[DFT-r2SCAN] Np2Co2In [P4/mbm]: hyperbolic spectral bandwidth Δ(ħω) = 0.00 eV, mean imaginary dielectric constant ε₂ due to interband transitions at wavelengths of 800 to 2500 nm = 49
[r2SCAN+rVV10] Sc2CoGa [P4/mmm]: volume per atom = 17.1 Å³/atom
[DFT-r2SCAN] SrYCuS3 [P21/m]: volume per atom = 22.7 Å³/atom
[DFT-r2SCAN] Tl2HgF8 [C2/m]: formation energy = -1.86 eV/atom
[r2SCAN+rVV10 with HSE06 band edges] Rb2CdCl4 [I4/mmm], Tm on Cd's site, in the growth that favours it most (remark: further charges may be stable): ΔEf(q = +1) with the Fermi energy at the VBM = -2.73 eV
[DFT-r2SCAN] SrMgIn2Ga [I-4m2]: PDOS(EF) of strontium 4d orbitals per eV per atom of Sr = 0.28, PDOS(EF) of indium 5s orbitals per eV per atom of In = 0.024, PDOS(EF) of indium 5p orbitals per eV per atom of In = 0.28, PDOS(EF) of gallium 4s orbitals per eV per atom of Ga = 0.057, PDOS(EF) of gallium 4p orbitals per eV per atom of Ga = 0.14
[AFQMC on cohesion (with the RPA's size correction)] Cs2Ca2TeO6 [C2/m]: AFQMC atomization energy per atom = 4.35 eV/atom, correlation share of E_coh = 46 %
[r2SCAN+SOC] Sr2Zn2InGa5 [C2]: volume per atom = 21.4 Å³/atom
[r2SCAN + spin-orbit coupling] ScMn2Sn2 [I4/mmm]: Sc orbital magnetic moment (spin quantization axis along c) = 0.004 μB
[DFT-r2SCAN] BaIrZn2Ge [P4/mmm]: Drude plasma frequency = 3.16 eV, RMS Fermi velocity = 4.01 ×10⁵ m/s, ρ0λ product = 21.0 ×10⁻¹⁶ Ω m², min. plasma freq. = 2.92 eV, maximum Drude plasma frequency = 3.58 eV, electrical resistivity times electron mean free path (ρ·λ) for transport along the best axis = 17.9 ×10⁻¹⁶ Ω m²
[DFT-HSE06] Mn2CoAl [F-43m], +3% biaxial strain in the (110) plane: calculated band-gap energy = 0.00 eV
[r2SCAN+rVV10 with HSE06 band edges] Ba2GeS4 [Pnma], Fe atom occupying a Ge lattice site (Fe_Ge) (remark: The perfect crystal gains by a distortion that a defect or a carrier set off in another calculation, so it is probably unstable at 0 K, and these numbers are for the undistorted form): (2+/1+) double donor level above the valence band = 0.24 eV, (2+/1+) double donor level below the conduction band = 3.12 eV, (1+/0) donor level above the valence band = 0.70 eV, donor ionization energy (1+/0) = 2.67 eV, acceptor ionization energy (0/1-) = 1.19 eV, (0/1-) acceptor level below the conduction band = 2.17 eV
[DFT-HSE06] amorphous ZnSnO3, Hf on Sn's site (remark: this method missed its lab check; a learned potential made the glass): std. dev. over sites, vertical level vs. VBM, +1 → 0 = 0.40 eV
[r2SCAN+rVV10 with HSE06 band edges] P-4m2 InGaAs2(100) [zincblende (110)] grown on C2221 Y3TaO7(100): valence-band edge of InGaAs2 above that of Y3TaO7 = 2.67 eV, conduction-band edge of InGaAs2 above that of Y3TaO7 = -1.84 eV
[r2SCAN+rVV10] ZnTe (zinc telluride) [Cmcm]: Vzz(Zn) = 0.78 ×10²¹ V/m², zinc electric field gradient (EFG) asymmetry parameter = 0.94, modulus of the zinc nuclear quadrupole coupling e²Qq/h = 2.31 MHz, highest nuclear quadrupole resonance frequency of zinc = 0.616 MHz, Vzz(Te) = 2.63 ×10²¹ V/m², tellurium electric field gradient (EFG) asymmetry parameter = 0.78
[TM] Ta2Co [I4/mcm]: volume per atom = 15.2 Å³/atom [observed: volume 15.49 Å³/atom (diffraction)]